DFT results

Sn2Te5 [C2/m] was studied in r2SCAN+rVV10, where its compression modulus equals 20 GPa.
Pb3HgSeTe3 [Amm2] was studied in GFN1-xTB (tight binding) (remark: doubtful: it relaxed to a cell whose proportions differ from the given one's by over 8%), where its compression modulus equals 85 GPa.
Within r2SCAN meta-GGA, Rh3PdPt4 [I4/mmm] is found to have a compression modulus of 228 GPa.
ZrIBr [P31m] was studied in r2SCAN meta-GGA, where its compression modulus equals 16 GPa.
Li5BiO5 [C2/m] was studied in r2SCAN meta-GGA, where its compression modulus equals 89 GPa.
BaCo2GeAs [I4mm] was studied in r2SCAN meta-GGA, where its compression modulus equals 64 GPa.
beta-tellurium trioxide was studied in r2SCAN meta-GGA, where its compression modulus equals 112 GPa.
Within MACE-MPA-0+D3(BJ) (machine-learned potential), C3H5ClN2S [P21/c] (remark: doubtful: it relaxed to a cell whose proportions differ from the given one's by over 8%) is found to have a compression modulus of 15 GPa.
NaLiPbSnBi6 [R3m] was studied in r2SCAN+rVV10, where its compression modulus equals 33 GPa.
Within r2SCAN meta-GGA, Ca4Sb6O19 [I23] is found to have a compression modulus of 111 GPa.
Rb6AlSb3 [P21/m] was studied in r2SCAN+rVV10, where its compression modulus equals 16 GPa.
FeCdSn2SbAs3 [Cm] was studied in PET-OMat-S (machine-learned potential) (remark: not the ground state), where its compression modulus equals 44 GPa.
Within r2SCAN meta-GGA, Zn2ScAsO6 [C2/c] is found to have a compression modulus of 164 GPa.
Within r2SCAN meta-GGA, Be5Te4S [I-4] is found to have a compression modulus of 65 GPa.
Within r2SCAN meta-GGA, CaZnSi2O6 clinopyroxene is found to have a compression modulus of 118 GPa. Measurements on it find a bulk modulus of 109.6 GPa (single crystal, high-pressure single-crystal X-ray diffraction).
Within r2SCAN meta-GGA, Co3VSe4 [R3m] is found to have a compression modulus of 38 GPa.
GdMoO5 [P21/c] was studied in r2SCAN meta-GGA, where its compression modulus equals 72 GPa.
Within r2SCAN+D4, Y2Cu2Se [R-3m] is found to have a compression modulus of 82 GPa.
Ba3SrBi2O9 [P-3m1] was studied in r2SCAN meta-GGA, where its compression modulus equals 99 GPa.
Within r2SCAN+rVV10, Tm(OH)2Cl [Pnma] is found to have a compression modulus of 66 GPa.
Mg2Rh3Al [Cmmm] was studied in r2SCAN meta-GGA, where its compression modulus equals 152 GPa.
Co6GeSi [P4/mmm] was studied in r2SCAN meta-GGA, where its compression modulus equals 213 GPa.
LiSc3As2TeS [P21/m] was studied in r2SCAN meta-GGA, where its compression modulus equals 56 GPa.
Rb3GaF6 [P-1] was studied in r2SCAN meta-GGA, where its compression modulus equals 39 GPa.
Within DFT (PBEsol), TaCr7 [I4/mmm] (at 6 gigapascals) is found to have a compression modulus of 289 GPa.
Within r2SCAN meta-GGA, Ta4Co5As5 [I-4] is found to have a compression modulus of 176 GPa.
Ge4SO7 [R3] was studied in PET-OMat-S (machine-learned potential), where its compression modulus equals 105 GPa.
Within r2SCAN+rVV10, AgCuCdGeSe4 [I-4] is found to have a compression modulus of 62 GPa.
Within HISS, Sr2Sc [R-3m] is found to have a compression modulus of 17 GPa.
Within r2SCAN meta-GGA, gamma-CuTi-type ZrAg is found to have a compression modulus of 100 GPa.
VCr [Imma] was studied in PET-OMat-S (machine-learned potential), where its compression modulus equals 209 GPa.
YVO4 [I41/amd] was studied in r2SCAN meta-GGA, where its compression modulus equals 139 GPa. As measured, it has a bulk modulus of 138 GPa.